DFT results

When MnV5I12 in C2/m is calculated with r2SCAN+U+rVV10, the cell volume per atom is 32.9 Å³ per atom.
We ran DFT (r2SCAN) on Ca2PdPt2 in C2/c and found that its cell volume per atom is 20.8 Å³ per atom.
When Sr3Sn2Bi4 in C2/c is calculated with r2SCAN+rVV10, the cell volume per atom is 36.0 Å³ per atom.
When Ti4Cu5Ag in Cmmm is calculated with HISS (remark: doubtful), the cell volume per atom is 14.7 Å³ per atom.
When Hf3Mo in Immm is calculated with DFT (r2SCAN), the cell volume per atom is 20.4 Å³ per atom.
When a random alloy of Fe0.75Mn0.25B4 in Pnnm is calculated with DFT (r2SCAN), the cell volume per atom is 7.1 Å³ per atom.
We ran DFT (r2SCAN) on Mg2ZrCu in P4mm and found that its cell volume per atom is 19.5 Å³ per atom.
We ran r2SCAN+rVV10 on K2Sn2O3 in C2/m and found that its cell volume per atom is 20.4 Å³ per atom. Measurements on K2Sn2O3 (R-3m) find a volume of 21.28 Å³/atom (diffraction).
We ran DFT (r2SCAN) on Ti6Ni7 in R-3m and found that its cell volume per atom is 13.0 Å³ per atom.
We ran DFT (r2SCAN) on Mg3CrN4 in Pmn21 and found that its cell volume per atom is 12.0 Å³ per atom.
We ran r2SCAN+SOC on Zr3N in P6322 and found that its cell volume per atom is 18.3 Å³ per atom.
When Mn3Si in Pm-3n is calculated with DFT-PBEsol, the cell volume per atom is 10.7 Å³ per atom. Experiment gives Mn3Si (Fm-3m) a volume of 11.67 Å³/atom (diffraction).
We ran DFT (r2SCAN) on SrMgPt2Si2 in P-3m1 and found that its cell volume per atom is 19.2 Å³ per atom.
When FeCo3Ir4 in I4/mmm is calculated with DFT (r2SCAN), the cell volume per atom is 12.8 Å³ per atom.
We ran PBEsol+D3(BJ)-ATM+SOC on CsHTe in P21/m (pressure: 1 GPa) and found that its cell volume per atom is 28.8 Å³ per atom.
We ran optPBE-vdW on SrLaAg2Bi2 in P-3m1 and found that its cell volume per atom is 30.0 Å³ per atom.
When MoNi15Zn4 in P4/mmm is calculated with DFT (r2SCAN), the cell volume per atom is 11.1 Å³ per atom.
We ran DFT (r2SCAN) on Si5C in P3m1 and found that its cell volume per atom is 16.8 Å³ per atom.
We ran DFT (r2SCAN) on TiCrSi in Pnma and found that its cell volume per atom is 14.1 Å³ per atom.
We ran hybrid DFT (HSE06) on TaRhRu in P63/mmc and found that its cell volume per atom is 14.9 Å³ per atom.
When CrB-type YGe is calculated with MS0, the cell volume per atom is 22.5 Å³ per atom.
When HgZnCd2Te4 in Pmm2 is calculated with hybrid DFT (HSE06), the cell volume per atom is 33.7 Å³ per atom.
We ran DFT (r2SCAN) on Zr4FeZn in P4/mcc and found that its cell volume per atom is 19.6 Å³ per atom.
We ran r2SCAN+rVV10 on Mg4Te3S in Pmn21 and found that its cell volume per atom is 30.3 Å³ per atom.